Compound, Space group, System, experiment, Theory, Remark, Result
CuMgSnVO6, P-1, -, -, r²SCAN+U, -, density 5.05 g/cm³
SrMo6S8, R-3, "(10-11) surface plane, terminated by half a layer of Sr, with S beneath", -, r2SCAN, -, surface energy 0.56 J/m2
Te2O3F2, P-1, "substitutional carbon on the oxygen site, Wyckoff position 2i (0.01, 0.87, 0.7), at the chemical potential limit that most favours the defect", -, r²SCAN+rVV10 with HSE06 band edges, further charges may be stable, formation energy with Fermi level at valence band top (charge +4) -3.56 eV; formation energy with Fermi level at valence band top (charge +3) -2.01 eV; formation energy with Fermi level at valence band top (charge +2) -0.39 eV; formation energy with Fermi level at valence band top (charge +1) 2.30 eV; formation energy with Fermi level at valence band top (charge 0) 5.36 eV; formation energy with Fermi level at valence band top (charge -1) 7.84 eV
SnAt2, -, "freestanding sheet, bilayer, 180° twist, At on top of At", -, sX-LDA, -, electron affinity 4.17 eV
FeRh6Cu, P4/mmm, -, -, r2SCAN, -, permittivity at 633 nm (ε1) -28; permittivity at 633 nm (ε2) 34
Ag6BiPS6, R3, -, -, PET-OMAD-S (machine-learned potential), without LO-TO splitting, highest zone-center phonon frequency 426 cm-1
cubic CaSiO3 perovskite, -, -, CaSiO3 (P-1): volume = 13.26 Å³/atom (diffraction), PBEsol, -, volume 9.1 Å³/atom
Cu4MnSi2S7, C2, -, -, r2SCAN, -, net magnetic moment 0.00 μB/atom
Tm2H4S, R-3m, -, -, r2SCAN, -, electron density of states mass 1.7 m_e; effective density of conduction states at 300 K 5.7e+19 per cm³; distance to the next conduction band 0.99 eV; hole mass 0.14 m_e; hole density of states mass 0.22 m_e; effective density of valence states at 300 K 2.6e+18 per cm³
Zr2ZnSi2, C2/m, -, -, r2SCAN, -, colour CIELAB (L*) 76; colour CIELAB (a*) 0.00; colour CIELAB (b*) 3; colour CIELAB (C*) 3
Ti3Nb3Ge2Si, P31m, "neutral titanium-site vacancy, relative to the pure elements, supercell of 27 atoms", -, PET-MAD-S 1.6 (machine-learned potential), -, formation energy 2.45 eV
LaN2, C2/c, -, -, HISS+SOC, -, density of states within about 0.2 eV of the Fermi level 0.215 states/eV per atom
albite NaAlSi3O8, -, -, -, r2SCAN, -, nearest neighbours (Si–O) 1.60 Å; nearest neighbours (Al–O) 1.74 Å; nearest neighbours (Na–O) 2.36 Å
Cu2SiSe3, Cmc2_1, -, "Cu2SiSe3 (β, monoclinic, Cc): density = 5.237 g/cm³ (X-ray density)", HSE06, -, lattice constant a 11.65 Å; lattice constant b 6.777 Å; lattice constant c 6.410 Å; density 5.148 g/cm³; mean distance to the nearest neighbour 2.317 Å; mean distance from Cu to its 4 nearest neighbours 2.439 Å
La2Pd4SbAs3, P-4m2, -, -, r2SCAN, -, "electrons per atom (filled shells, As 4p) 3.6; band centre from the Fermi level (filled shells, As 4p) -3.76 eV"
K6InTe4Cl, P6_3mc, -, -, r²SCAN+rVV10 and r²SCAN, signs depend on the cell's orientation, piezoelectric stress coefficient (e15) -0.07 C/m²; piezoelectric stress coefficient (e31) 0.04 C/m²; piezoelectric stress coefficient (e33) -0.36 C/m²